DFT results

formula  symmetry  case  functional  result  experimental value
Ir4Pt6Ni2CuAu3  P1  on the lattice of Co4Pt6Ni2CuAu3  LDA  DOS within ~0.4 eV of EF 1.115 states/eV per atom  -
monoclinic Cu6Ga5Hf3  C2/m  neutral vacancy on the Hf sublattice (12-fold site), periodic cell with 28 atoms  HSE12  DOS within ~0.4 eV of EF 0.311 states/eV per atom  -
orthorhombic FeMnNiPt  Pmmm  -  LDA  DOS within ~0.4 eV of EF 0.982 states/eV per atom; maximum atom-resolved spin moment 2.910 Bohr magnetons  -
orthorhombic SSb3Y4  Cmmm  neutral Y interstitial, periodic cell with 32 atoms  HSE12  DOS within ~0.4 eV of EF 0.263 states/eV per atom  -
Cu3Au-type CrPt3  -  -  v2-sregTM  DOS within ~0.4 eV of EF 1.038 states/eV per atom; degree of spin polarisation around EF 54.82 %; maximum atom-resolved spin moment 2.761 Bohr magnetons  ordered moment = 2.88 μB (for Cr, polarized neutron diffraction)
Ti3Mo2Rh  P4/mmm  -  SG4  DOS within ~0.4 eV of EF 0.991 states/eV per atom  -
orthorhombic AgBa4CuSi6  Fmm2  -  PBEsol  DOS within ~0.4 eV of EF 0.386 states/eV per atom; polycrystalline shear modulus in the Voigt-Reuss-Hill approximation 40.11 GPa; Young's modulus (Voigt–Reuss–Hill average) 97.90 GPa; ν_VRH 0.221; isotropic aggregate VP 4.765 km/s; polycrystalline shear wave velocity 2.853 km/s  -
orthorhombic MoSe3  Imma  -  LDA  DOS within ~0.4 eV of EF 0.634 states/eV per atom; highest Gamma-point phonon wavenumber of the calculated cell 290.3 cm-1  -
Ir6Pt4NiPd  P-1  -  PBEsol  DOS within ~0.4 eV of EF 1.278 states/eV per atom; polycrystalline shear modulus in the Voigt-Reuss-Hill approximation 149.9 GPa; Young's modulus (Voigt–Reuss–Hill average) 389.3 GPa; highest Gamma-point phonon wavenumber of the calculated cell 230.1 cm-1; alloy formation enthalpy from the C2/m parent compounds Ir3Pt2Ni and Ir3Pt2Pd 2.364 meV/atom; ν_VRH 0.298  -
monoclinic HgIn4Te3  P2/c  -  PBEsol  DOS within ~0.4 eV of EF 0.359 states/eV per atom; polycrystalline shear modulus in the Voigt-Reuss-Hill approximation 11.76 GPa; Young's modulus (Voigt–Reuss–Hill average) 32.11 GPa; ν_VRH 0.365; isotropic aggregate VP 2.715 km/s; polycrystalline shear wave velocity 1.251 km/s  -
orthorhombic Nb3Pd  Cmmm  -  r2SCAN  DOS within ~0.4 eV of EF 0.851 states/eV per atom  -
hexagonal Sc5Si3  P6_3/mcm  Fe incorporated on the Si sublattice, 1 out of 12  r2SCAN  DOS within ~0.4 eV of EF 0.645 states/eV per atom  -